Calculations on BaP₃ [P2₁/c] with DFT-HSE06 yield an average distance d_avg from P to the 2 nearest atoms of 2.193 Å.
With DFT-r2SCAN, we obtain for VFe₄ (117) [Fmmm] an electron work function of 4.48 eV.
Calculations on Rb₅I₄Br [Immm] with r²SCAN+rVV10 yield an energy above hull (E_hull) of 5 meV/atom, an atomization energy per atom of 2.90 eV/atom, a mass density of 3.59 g/cm^3 and a DFT+SOC formation energy of -1.748 eV/atom.
With r²SCAN+U, we obtain for Ba3LaMn2O8 [Amm2] a mass density of 6.43 g/cm^3.
With LDA (VWN), we obtain for MnAl [Pm-3m] (+2.4% biaxial strain in the (001) plane, other dimensions held) a magnetic moment per atom of 0.93 μB/atom.
Calculations on Ba₄TiP₄ [P-43n] with r²SCAN+rVV10 yield a high-frequency edge of the phonon DOS of 395 1/cm, a highest zone-centre LO frequency of 395 1/cm, a mean phonon frequency of 155 1/cm, a first-moment Debye temperature of 298 K, a width of the largest phonon bandgap of 124 1/cm and a vibrational zero-point energy of 28.9 meV/atom.
With DFT-r2SCAN, we obtain for CaMg₃In₉ [C2/m] a real relative permittivity (n² − k²) at 633 nm of -29 and an Im(ε) at 633 nm of 25.
Calculations on NbGe₃ [P222₁] with DFT-r2SCAN yield a V/N of 18.0 Å³ per atom.
Calculations on Sr₂MoO₅ [C2/m] with DFT-r2SCAN yield an energy above hull (E_hull) of 93 meV/atom, an atomization energy per atom of 5.67 eV/atom and a mass density of 4.24 g/cm^3.
Calculations on Ba₃Gd₂O₇ [I4/mmm] with DFT-r2SCAN yield a pressure coefficient of the highest-frequency mode of 10.4 cm-1/GPa, a mode gamma of the highest-energy phonon of 1.96, a minimum phonon Gruneisen parameter with a low-frequency cutoff of 50 cm-1 of 0.11 and a bulk modulus of 95 GPa.
Calculations on a W(110) contact to monolayer PtTe₂ with r²SCAN+rVV10 with HSE06 band edges (remark: the sheet didn't stay whole; this method failed a lab check: a barrier's change between two contacts, against spectra) yield an n-SBH of 1.05 eV and a p-SBH of -0.395 eV.
Calculations on Ca₃C₃Cl₂ (100) [Cmcm] (terminated by Ca₃C₃Cl₂ over Ca₃C₃Cl₂) with DFT-r2SCAN yield a γ_surf of 0.91 J m-2.
With DFT-PBEsol, we obtain for Sc₂InAl₂N₅ [R3m] a lowest Γ-point phonon frequency excluding acoustic modes (imaginary reported as negative) of 104.8 1/cm, a mean clamped-ion dielectric constant of 8.388, an average lattice thermal conductivity at 300 K of 9.065 W m⁻¹ K⁻¹, a phonon thermal conductivity κ_ph in the plane normal to c at 300 K of 10.25 W m⁻¹ K⁻¹, a c-axis phonon thermal conductivity κ_ph at T = 300 K of 6.699 W m⁻¹ K⁻¹ and an average lattice thermal conductivity of the isotopically pure crystal at 300 K of 9.070 W m⁻¹ K⁻¹.
With DSH, we obtain for a Pb dopant on a Fe site in Cs₄KLiFe₂F₁₂ [R-3m] (1 in 4) a calculated HOMO-LUMO gap of 3.763 eV, a net spin magnetization integrated over the cell of 16 Bohr magnetons and a largest atomic spin magnetic moment of 4.462 Bohr magnetons.
Calculations on FePdBr₆ [C2/m] with r²SCAN+U+rVV10 yield a Pd–Br nearest-neighbor distance of 2.48 Å and a Fe–Br nearest-neighbor distance of 2.52 Å.
Calculations on Li3AgSn2O6 [P21] with DFT-PBEsol yield a formation energy from the elements of -1.44 eV/atom.
With DFT-HSE06, we obtain for LiTi₃Cl₈ [Cm] a calculated min. direct gap of 0.80 eV.
Calculations on NiPt₃Ge₄ [Pm] with DFT-r2SCAN yield a C44 of 68.1 GPa, a C55 of 92.7 GPa, a C66 of 70.1 GPa, a C15 of 0.5 GPa, a C25 of -5.6 GPa and a C35 of -1.0 GPa.
Calculations on Ca₂FeO₃Br [P4/nmm] with DFT-HSE06 yield a calculated E_gap of 3.89 eV.
Calculations on In₂SiO₅ [Pnnm] with DFT-r2SCAN yield a dE_g/dP of 30.0 meV/GPa, a calculated derivative of the band gap with respect to ln V of -3.27 eV, a calculated V(∂E_g^dir/∂V) of -3.93 eV and a bulk modulus of elasticity of 109 GPa.
With rSCAN, we obtain for Mn₂CoGe [F-43m] (-3% biaxial strain in the (001) plane, other dimensions held) (remark: doubtful: the run may have ended in a false, metastable or unconverged electronic or spin state) a magnetic moment per atom of 2.11 μB/atom. When unstrained Mn2CoGe (F-43m) is measured, the saturation moment per atom is 0.7475 μB (polycrystal, 5 K, SQUID).
Calculations on NaRbK₂OI₂ [I4mm] with DFT-PBEsol yield a formation energy from the elements of -1.38 eV/atom.
Calculations on HfRu(110) [Pm-3m] on Ta₂O₅(110) [C2/c] with r²SCAN+rVV10 with HSE06 band edges (remark: this method failed a lab check: a barrier's change between two metals on one substrate) yield an n-SBH of 0.652 eV and a p-SBH of 4.03 eV.
With r²SCAN+rVV10, we obtain for Er₂TeSe₂ [Immm] (remark: 4f levels left out) an energy above hull (E_hull) of 16 meV/atom, a mass density of 6.77 g/cm^3 and a DFT+SOC formation energy of -1.979 eV/atom.
Calculations on NbSe2Br2 [C2/m] with HSE06 + spin-orbit coupling yield an undoped Seebeck coefficient at 900 K of -526 μV/K.
Calculations on potassium tetrabromoaluminate (KAlBr₄) [Pnna] with r²SCAN+rVV10 yield a splitting of the top two valence bands of 0.00 eV.
With DFT-r2SCAN, we obtain for Na₃Mg₂TcO₆ [C2/m] a V/N of 10.7 Å³ per atom.
Calculations on La₄Zn₃Sb₈ [I-42m] with r²SCAN+rVV10 yield an average imaginary part of the interband relative permittivity (800–2500 nm) of 12.
Calculations on P dissolved in Ag with DFT-r2SCAN yield a sensitivity of stacking-fault energy to solute concentration of -2.195 mJ/m² per at.%, a stacking-fault energy γ_SF of the unalloyed metal of 18.212 mJ/m² and a volume change per dissolved impurity atom of -1.356 Å^3.
With DFT-r2SCAN, we obtain for WMn₂ [P6₃/mmc] an average net Bader charge per W atom of 0.03 e and an average net Bader charge per Mn atom of -0.02 e.
With r²SCAN+rVV10, we obtain for C₁₁H₁₅Cl₆NO₃ [P2₁] a hole effective mass along the b axis of 2.6 m_0 and a hole eff. mass (a direction) of 3.1 m_0.
With DFT-r2SCAN, we obtain for RbAu₄In₆ [P-6m2] a C11 of 95.0 GPa, a C12 of 51.2 GPa, a C13 of 49.0 GPa, a C33 of 85.1 GPa and a C44 of 26.8 GPa.